## In4Al2AsBi5 (No. 156)
SCAN results
volume: 34 Å^3/atom

## Sr2Ni4MgZn5 (No. 65)
BLYP results
volume: 19 Å^3/atom

## Ag2Al2STeSe2 (C2)
PBEsol results
volume: 24 Å^3/atom

## In3Ga2Al2As7 (No. 160)
r2SCAN results
volume: 25 Å^3/atom

## Ba4GaSn (No. 2)
r2SCAN results
volume: 45 Å^3/atom

## RaMn2Bi2 (I4/mmm)
PBEsol results
remark: not the ground state
volume: 28 Å^3/atom

## La3NiN (No. 62)
r2SCAN results
volume: 24 Å^3/atom

## La2NiGa (No. 11)
r2SCAN results
volume: 25 Å^3/atom

## NbNi2Al (No. 123)
SevenNet-0 (machine-learned potential) results
volume: 13 Å^3/atom

## KBa3O2 (No. 59)
r2SCAN results
volume: 47 Å^3/atom

## Ba15AgSn8Te24 (P1)
HSEsol results
volume: 40 Å^3/atom

## RaPb2O2Te (No. 11)
r2SCAN+rVV10 results
volume: 27 Å^3/atom

## Sr2Zn5In (No. 63)
r2SCAN results
volume: 23 Å^3/atom

## LaSO (No. 64)
PBEsol results
volume: 19 Å^3/atom
observed: volume = 19.43 Å³/atom (diffraction)

## Bi6HgO4(AsO4)4 (P-1)
r2SCAN results
volume: 14 Å^3/atom

## Mg2HgZnTe4 (No. 25)
r2SCAN+D3(BJ) results
volume: 32 Å^3/atom

## BiP2O6F (No. 14)
r2SCAN+rVV10 results
volume: 13 Å^3/atom

## CaC2 (calcium carbide) (No. 194)
HSE06+D3 results
volume: 19 Å^3/atom
observed: CaC2 (P-1): volume = 16.32 Å³/atom (diffraction)

## Li8Mn3Si4O15 (No. 4)
r2SCAN+U results
volume: 10 Å^3/atom

## Ag2Au (Cmcm)
r2SCAN results
volume: 17 Å^3/atom

## Ta2Ru (P4/mmm)
SevenNet-l3i5 (machine-learned potential) results
volume: 17 Å^3/atom

## ZrZn5 (P2/m)
vdW-DF3-opt1 results
volume: 15 Å^3/atom

## MgCdZn2Te4 (P3m1)
HSE06 results
volume: 32 Å^3/atom

## KICl2 (potassium dichloroiodate) (No. 194)
r2SCAN+D3(BJ)-ATM results
volume: 40 Å^3/atom
observed: KICl2 (P21/c): volume = 33.47 Å³/atom (diffraction)